Formula  Space group  lab value  Functional  Remark  Magnetic moment per atom [Bohr magnetons per atom]
monoclinic Au2Ba3Sr2  C2/m  -  r2SCAN  -  0.05
tetragonal AlCoMn2  P4mm  AlCoMn2 (F-43m): saturation moment per atom = 0.5 μB (polycrystal, 5 K, SQUID magnetometry)  PBEsol  doubtful  0.53
GeSi7  P63mc  -  r2SCAN  -  0.00
rhombohedral I8MgMn3  R-3m  -  r²SCAN+U+rVV10  -  0.00
monoclinic bismuth(III) oxide  -  -  r2SCAN  -  0.00
monoclinic Cl6Cs3I2U  C2/m  -  r²SCAN+U  -  0.08
L12 MnPt3  Pm-3m  saturation moment per atom = 1.03 μB (Cu3Au type, 77 K)  r²SCAN+rVV10  -  1.16
tetragonal AgCoF6Sr  P42nm  -  r²SCAN+U  -  0.00